We ran QSGW with the vertex on rock-salt CsH (space group Fm-3m) and found that its vertex-corrected QSGW band gap is 4.56 eV and its E$_{g}$^dir (QSGW + vertex) is 4.56 eV. In experiments on it, the band gap is 4.4 eV (at zero pressure).
We ran r²SCAN+rVV10 on BiRbSiS$_{4}$ (space group P2$_{1}$/c) and found that its mean atomic volume is 26.2 Å³/atom. In experiments on it, the volume is 26.63 Å³/atom (153 K, diffraction).
When TiS (space group P-6m2) is calculated with PW91, the average Fermi velocity is 2.334 10⁵ m/s.
We ran MACE-MPA-0 (machine-learned potential) on zinc-blende BAs (+1.5% uniaxial strain parallel to [111]) and found that its total energy per atom referenced to zero strain is 2.476 meV per atom and its σ (uniaxial, tension positive) is 3.869 GPa.